Simulation summary

When GaN (P63mc) at ambient pressure is measured, the volume is 11.52 Å³/atom (diffraction). With GFN1-xTB (tight binding), we obtain for wurtzite GaN (P63mc) (at 9 GPa) a volume of 12.0 Å³/atom.
With MACE-MPA-0 (machine-learned potential), we obtain for rock-salt tantalum monocarbide (Fm-3m, #225) ((001) plane strained biaxially by +0.8%) (remark: without LO-TO splitting) a highest zone-center phonon frequency of 451 cm-1.
With DFT-PBEsol, we obtain for BaNbO2N (Pmc21, #26) a volume of 14.0 Å³/atom.
With DFT-PBE, we obtain for Sr2YTaO6 (P21/c) a net magnetic moment of 0.00 μB/atom.
Calculations on Li-doped CuI (10^15.1 cm⁻³) grown at 200 °C with an anion share of 0.86 with VASP (PBEsol with hybrid band edges) yield a log10 of the holes per cm³ of 18.80, an acceptor level of 0.150 eV, a log10 of the compensating charge per cm³ of 16.28, a log10 of the solubility per cm³ of 21.17 and a supersaturation of -0.570 eV.
Experiment gives ZnTiO3 (R-3) a formation enthalpy of -309.1 kcal/mol, or -2.681 eV/atom (298 K). With DFT-PBEsol, we obtain for hexagonal zinc metatitanate a formation energy of -2.49 eV/atom.
Calculations on ZnTe–CdTe alloy (10% CdTe) doped with P to 10^20 cm⁻³, grown at 650 °C, anion share 0 and a hydrogen partial pressure of 10^−1 bar, with a post-growth anneal at 400 °C with VASP (PBEsol) yield a log10 of the holes per cm³ of 20.00, an acceptor level of 0.0452 eV, a log10 of the compensating charge per cm³ of 15.22 and a supersaturation of 0.0415 eV.
With the Bethe-Salpeter equation (on r2SCAN's bands), we obtain for BiHg2BeF7 (P1) a binding energy of the lowest singlet exciton by the Bethe-Salpeter equation of 0.940 eV, a height of the first bright exciton above the lowest singlet of 0.000 meV, a separation of the lowest singlet from the first that isn't dark of 0.000 meV, a total oscillator strength of the first bright exciton of 3.52 per nm³, a best-polarised oscillator strength of the first bright exciton of 10.6 per nm³ and a height of the lowest singlet exciton above the lowest triplet of 994.5 meV.
Calculations on BaNiSn3 (I4mm, #107) with r2SCAN, for the best-conducting or the mean polarisation yield an energy of the lowest plasmon for the best-conducting or the mean polarisation of 11.81 eV.
With DFT-r2SCAN, we obtain for Ti2NbAu (Fm-3m, #225) a net magnetic moment of 0.00 μB/atom.
Measurements on LaCrO3 (Pnma) find an ordered moment of 2.8 μB (powder, for Cr, neutron diffraction). Calculations on rhombohedral lanthanum chromium oxide with DFT-PBE yield a largest spin moment on one atom of 2.237 μB.
In the lab, KF (Fm-3m) shows a bulk modulus of 31.8 GPa (cubic, single crystal, 295 K, derived from single-crystal elastic constants). With DFT-PBE, we obtain for carobbiite (potassium fluoride) a bulk modulus of 29 GPa.
Calculations on Fe3Zn2Ge (P6/mmm, #191) with DFT-r2SCAN yield a formation energy of 0.09 eV/atom.
Experimentally, Na2HgO2 (I4/mmm) has a volume of 15.58 Å³/atom (diffraction). Calculations on Na2HgO2 (I4/mmm, #139) with DFT-PBEsol yield a volume of 15.4 Å³/atom.
Calculations on GaAlSb2 (R-3m, #166) with PET-OMAD-S (machine-learned potential) yield an elastic constant C44 of 41.12 GPa, a Poisson's ratio (Hill average) of 0.357, a longitudinal speed of sound in a polycrystal of 3.740 km/s, a transverse speed of sound in a polycrystal of 1.764 km/s and an elastic Debye temperature of 207.3 K.
Calculations on HfTi2Cr3Ge3 (P21/c) with DFT-r2SCAN yield a density of 7.61 g/cm³, an energy above competing phases of 23 meV/atom, a cohesive energy of 4.66 eV/atom and a states at Fermi level of 0.47 per eV per atom.